Simulation summary

## Au1 Hf1 Rh2 [P4/mmm]
r²SCAN results
formation energy: -0.8 eV per atom

## Mo2 Nb3 W2 [R-3m]
HSE results
remark: doubtful: it includes the strain energy of another functional's geometry
formation energy: -0.1 eV per atom

## H5 Sc1 Sn1 [Immm]
r²SCAN results
formation energy: 0.1 eV per atom

## Bi1 K1 Li2 [Pmmn]
PET-OMat-S (machine-learned potential) results
formation energy: -0.5 eV per atom

## Be1 Cs2 Te2 [Ibam]
r2SCAN+rVV10 results
formation energy: -1.0 eV per atom

## Hf4ZrFe5 [P4/mmm]
r²SCAN results
formation energy: -0.1 eV per atom

## YPd2Zn9 [I41/amd]
r²SCAN results
formation energy: -0.4 eV per atom

## Ag1 Hf1 Sb1 [P4/nmm]
PET-OMat-S (machine-learned potential) results
remark: doubtful: it relaxed to a cell whose proportions differ from the given one's by over 8%
formation energy: -0.2 eV per atom

## Cl6 Ir2 K1 O2 [Immm]
r2SCAN+rVV10 results
formation energy: -1.0 eV per atom

## Ru1 Si3 [P2<sub>1</sub>]
r²SCAN results
formation energy: -0.3 eV per atom

## Au6 Ca3 Ge4 Mg1 [Imm2]
r²SCAN results
formation energy: -0.6 eV per atom

## Ni3Ti-type TiPd<sub>3</sub>
r²SCAN results
formation energy: -0.7 eV per atom
experiment: formation enthalpy = -260 kJ/mol (powder, direct synthesis calorimetry)

## Ta3Nb5N6 [Amm2]
PET-OMat-S (machine-learned potential) results
formation energy: -1.0 eV per atom

## ordered Cs<sub>0.5</sub>K<sub>0.5</sub>SbS<sub>0.5</sub>TeSe<sub>0.5</sub> [P1]
PET-MAD-S 1.6 (machine-learned potential) results
formation energy: -0.7 eV per atom

## ordered Sn<sub>0.625</sub>Ge<sub>0.375</sub>Br<sub>2</sub> [Cm]
r2SCAN+rVV10 results
formation energy: -0.7 eV per atom

## BaSrMgZnN [Pmmm], 1 + 1 superlattice
GGA-PBEsol results
formation energy: -0.3 eV per atom